Computed values

crystal; symmetry; theory; highest mode slope [cm-1/GPa]; highest mode Gruneisen parameter; least Gruneisen parameter of modes from 50 cm-1; bulk modulus [GPa]; measured
monoclinic barium bismuthate; C2/m; DFT (r2SCAN); 5.9; 1.35; 0.55; 118; bulk modulus 157 GPa (high-pressure X-ray diffraction)
α-tin monoxide; P4/nmm; r2SCAN+rVV10; 9.5; 0.66; -0.23; 33; bulk modulus 35 GPa (powder, energy-dispersive X-ray diffraction under pressure)
Cu2ZnSiSe3S; Cm; DFT (r2SCAN); 7.6; 1.26; -0.9; 76; -
half-Heusler MnPtSn; -; DFT (r2SCAN); 3.3; 2.10; 2.1; 114; -